{"compound": "orthorhombic Hg1 Na1", "space_group": "Cmcm, orthorhombic", "experimental value": "formation enthalpy -46.02 kJ/mol (291 K, thermochemical data quoted from Bichowsky and Rossini)", "method": "DFT (r2SCAN)", "convex hull distance ΔE_hull [meV/atom]": 0.0, "cohesive energy Ec [eV/atom]": 1.04, "total DOS at the Fermi energy [per eV per atom]": 0.35, "unrenormalized Sommerfeld coefficient γ0 [mJ/(mol K²)]": 1.68, "ρ [g/cm3]": 7.39, "energy of formation including the spin-orbit interaction [eV/atom]": -0.294}
{"compound": "rhombohedral Mg1 Sb3 Zn3", "space_group": "R-3, rhombohedral", "method": "DFT (r2SCAN)", "convex hull distance ΔE_hull [meV/atom]": 46, "cohesive energy Ec [eV/atom]": 2.09, "total DOS at the Fermi energy [per eV per atom]": 0.29, "unrenormalized Sommerfeld coefficient γ0 [mJ/(mol K²)]": 4.76, "ρ [g/cm3]": 5.70, "energy of formation including the spin-orbit interaction [eV/atom]": -0.130}
{"compound": "orthorhombic Al3 Au2 Ba3", "space_group": "Cmcm, orthorhombic", "method": "DFT (r2SCAN)", "convex hull distance ΔE_hull [meV/atom]": 93, "cohesive energy Ec [eV/atom]": 3.47, "total DOS at the Fermi energy [per eV per atom]": 0.61, "unrenormalized Sommerfeld coefficient γ0 [mJ/(mol K²)]": 11.60, "ρ [g/cm3]": 6.20, "energy of formation including the spin-orbit interaction [eV/atom]": -0.520}
{"compound": "NiRhO2", "space_group": "R-3m", "method": "r2SCAN+U", "convex hull distance ΔE_hull [meV/atom]": 135, "total DOS at the Fermi energy [per eV per atom]": 0.38, "unrenormalized Sommerfeld coefficient γ0 [mJ/(mol K²)]": 3.60, "ρ [g/cm3]": 7.50}
{"compound": "orthorhombic Ge3 Pt5 Sr2", "space_group": "Ibam, orthorhombic", "method": "DFT (r2SCAN)", "convex hull distance ΔE_hull [meV/atom]": 16, "cohesive energy Ec [eV/atom]": 5.19, "total DOS at the Fermi energy [per eV per atom]": 0.39, "unrenormalized Sommerfeld coefficient γ0 [mJ/(mol K²)]": 9.2, "ρ [g/cm3]": 11.42, "energy of formation including the spin-orbit interaction [eV/atom]": -0.794}
{"compound": "tetragonal Fe1 Ni1 Ti2", "space_group": "P4/mmm, tetragonal", "method": "DFT (r2SCAN)", "convex hull distance ΔE_hull [meV/atom]": 36, "cohesive energy Ec [eV/atom]": 4.95, "total DOS at the Fermi energy [per eV per atom]": 0.87, "unrenormalized Sommerfeld coefficient γ0 [mJ/(mol K²)]": 8.16, "ρ [g/cm3]": 6.55}
{"compound": "trigonal Ga1 Ir3 Sc2", "space_group": "P-3m1, trigonal", "method": "DFT (r2SCAN)", "convex hull distance ΔE_hull [meV/atom]": 12, "cohesive energy Ec [eV/atom]": 6.32, "total DOS at the Fermi energy [per eV per atom]": 0.04, "unrenormalized Sommerfeld coefficient γ0 [mJ/(mol K²)]": 0.54, "ρ [g/cm3]": 13.13, "energy of formation including the spin-orbit interaction [eV/atom]": -0.920}
{"compound": "Ba2Pd2Sn", "space_group": "Fdd2", "method": "DFT (r2SCAN)", "convex hull distance ΔE_hull [meV/atom]": 0.0, "cohesive energy Ec [eV/atom]": 3.87, "total DOS at the Fermi energy [per eV per atom]": 0.07, "unrenormalized Sommerfeld coefficient γ0 [mJ/(mol K²)]": 0.80, "ρ [g/cm3]": 7.06, "energy of formation including the spin-orbit interaction [eV/atom]": -0.759}
{"compound": "tetragonal Mo1 O3 Sr1", "space_group": "P4/mmm, tetragonal", "experimental value": "Mo1 O3 Sr1 (Imma): Sommerfeld coefficient 7.9 mJ/(mol K²) (roughly, from the heat capacity, on single crystals); Mo1 O3 Sr1 (cubic perovskite, Pm-3m): density 6.127 g/cm³ (theoretical density)", "method": "r2SCAN+U", "convex hull distance ΔE_hull [meV/atom]": 30, "total DOS at the Fermi energy [per eV per atom]": 0.14, "unrenormalized Sommerfeld coefficient γ0 [mJ/(mol K²)]": 1.65, "ρ [g/cm3]": 5.97}
{"compound": "orthorhombic Nb1 Sc14 Zr1", "space_group": "Amm2, orthorhombic", "method": "DFT (r2SCAN)", "convex hull distance ΔE_hull [meV/atom]": 79, "cohesive energy Ec [eV/atom]": 4.20, "total DOS at the Fermi energy [per eV per atom]": 0.87, "unrenormalized Sommerfeld coefficient γ0 [mJ/(mol K²)]": 32.6, "ρ [g/cm3]": 3.49}
{"compound": "Hf2V3P2", "space_group": "C2/m", "method": "DFT (r2SCAN)", "convex hull distance ΔE_hull [meV/atom]": 84, "cohesive energy Ec [eV/atom]": 5.71, "total DOS at the Fermi energy [per eV per atom]": 0.43, "unrenormalized Sommerfeld coefficient γ0 [mJ/(mol K²)]": 7.14, "ρ [g/cm3]": 9.02, "energy of formation including the spin-orbit interaction [eV/atom]": -0.922}
{"compound": "orthorhombic Ba1 Pd1 Sr3", "space_group": "Cmc21, orthorhombic", "method": "r2SCAN+rVV10", "convex hull distance ΔE_hull [meV/atom]": 5, "cohesive energy Ec [eV/atom]": 2.77, "total DOS at the Fermi energy [per eV per atom]": 0.66, "unrenormalized Sommerfeld coefficient γ0 [mJ/(mol K²)]": 7.85, "ρ [g/cm3]": 3.57}
{"compound": "monoclinic Cu1 Se4 Y2", "space_group": "P21/m, monoclinic", "method": "DFT (r2SCAN)", "convex hull distance ΔE_hull [meV/atom]": 86, "cohesive energy Ec [eV/atom]": 4.72, "total DOS at the Fermi energy [per eV per atom]": 0.07, "unrenormalized Sommerfeld coefficient γ0 [mJ/(mol K²)]": 1.12, "ρ [g/cm3]": 5.88}
{"compound": "tetragonal Ir2 Ni1 Pt1", "space_group": "P4mm, tetragonal", "method": "DFT (r2SCAN)", "convex hull distance ΔE_hull [meV/atom]": 64, "cohesive energy Ec [eV/atom]": 6.15, "total DOS at the Fermi energy [per eV per atom]": 0.93, "unrenormalized Sommerfeld coefficient γ0 [mJ/(mol K²)]": 8.72, "ρ [g/cm3]": 19.45, "energy of formation including the spin-orbit interaction [eV/atom]": 0.002}
{"compound": "rhombohedral Cr1 K3 Sc3 Te8", "space_group": "R-3m, rhombohedral", "method": "r2SCAN+rVV10", "convex hull distance ΔE_hull [meV/atom]": 46, "cohesive energy Ec [eV/atom]": 3.83, "total DOS at the Fermi energy [per eV per atom]": 0.15, "unrenormalized Sommerfeld coefficient γ0 [mJ/(mol K²)]": 5.5, "ρ [g/cm3]": 4.48, "energy of formation including the spin-orbit interaction [eV/atom]": -1.216}
{"compound": "orthorhombic Cs2 Sc1 Te3", "space_group": "Cmcm, orthorhombic", "method": "r2SCAN+rVV10", "convex hull distance ΔE_hull [meV/atom]": 44, "cohesive energy Ec [eV/atom]": 3.53, "total DOS at the Fermi energy [per eV per atom]": 0.09, "unrenormalized Sommerfeld coefficient γ0 [mJ/(mol K²)]": 1.32, "ρ [g/cm3]": 4.48, "energy of formation including the spin-orbit interaction [eV/atom]": -1.309}
{"compound": "tetragonal Al1 Co2 Rh2 Ti2 Zn1", "space_group": "P-4m2, tetragonal", "method": "DFT (r2SCAN)", "convex hull distance ΔE_hull [meV/atom]": 33, "cohesive energy Ec [eV/atom]": 5.04, "total DOS at the Fermi energy [per eV per atom]": 0.31, "unrenormalized Sommerfeld coefficient γ0 [mJ/(mol K²)]": 5.92, "ρ [g/cm3]": 8.06}
{"compound": "orthorhombic Ge3 La1", "space_group": "Cmcm, orthorhombic", "method": "DFT (r2SCAN)", "convex hull distance ΔE_hull [meV/atom]": 79, "cohesive energy Ec [eV/atom]": 4.39, "total DOS at the Fermi energy [per eV per atom]": 0.33, "unrenormalized Sommerfeld coefficient γ0 [mJ/(mol K²)]": 3.12, "ρ [g/cm3]": 6.37}
{"compound": "monoclinic Au8 Mg1 Mn2", "space_group": "C2/m, monoclinic", "method": "DFT (r2SCAN)", "convex hull distance ΔE_hull [meV/atom]": 20, "cohesive energy Ec [eV/atom]": 3.53, "total DOS at the Fermi energy [per eV per atom]": 0.29, "unrenormalized Sommerfeld coefficient γ0 [mJ/(mol K²)]": 7.5, "ρ [g/cm3]": 15.14, "energy of formation including the spin-orbit interaction [eV/atom]": -0.307}
{"compound": "hexagonal Cu2 Ga1 Y1", "space_group": "P63/mmc, hexagonal", "method": "DFT (r2SCAN)", "convex hull distance ΔE_hull [meV/atom]": 56, "cohesive energy Ec [eV/atom]": 4.08, "total DOS at the Fermi energy [per eV per atom]": 0.57, "unrenormalized Sommerfeld coefficient γ0 [mJ/(mol K²)]": 5.32, "ρ [g/cm3]": 6.97}
{"compound": "monoclinic Bi1 Nb2 O6", "space_group": "C2/m, monoclinic", "method": "DFT (r2SCAN)", "convex hull distance ΔE_hull [meV/atom]": 115, "cohesive energy Ec [eV/atom]": 5.98, "total DOS at the Fermi energy [per eV per atom]": 0.13, "unrenormalized Sommerfeld coefficient γ0 [mJ/(mol K²)]": 2.79, "ρ [g/cm3]": 6.37, "energy of formation including the spin-orbit interaction [eV/atom]": -2.364}
{"compound": "tetragonal Ge3 Ti5", "space_group": "I4/mcm, tetragonal", "method": "DFT (r2SCAN)", "convex hull distance ΔE_hull [meV/atom]": 66, "cohesive energy Ec [eV/atom]": 5.07, "total DOS at the Fermi energy [per eV per atom]": 0.71, "unrenormalized Sommerfeld coefficient γ0 [mJ/(mol K²)]": 13.36, "ρ [g/cm3]": 5.90}
{"compound": "LaY2RhPd2Sn3", "space_group": "Amm2", "method": "DFT (r2SCAN)", "convex hull distance ΔE_hull [meV/atom]": 15, "cohesive energy Ec [eV/atom]": 4.93, "total DOS at the Fermi energy [per eV per atom]": 0.42, "unrenormalized Sommerfeld coefficient γ0 [mJ/(mol K²)]": 8.91, "ρ [g/cm3]": 8.20, "energy of formation including the spin-orbit interaction [eV/atom]": -0.979}
{"compound": "ScFe4Sn6", "space_group": "I-42m", "method": "DFT (r2SCAN)", "convex hull distance ΔE_hull [meV/atom]": 180, "cohesive energy Ec [eV/atom]": 3.79, "total DOS at the Fermi energy [per eV per atom]": 0.40, "unrenormalized Sommerfeld coefficient γ0 [mJ/(mol K²)]": 10.4, "ρ [g/cm3]": 7.39, "energy of formation including the spin-orbit interaction [eV/atom]": 0.053}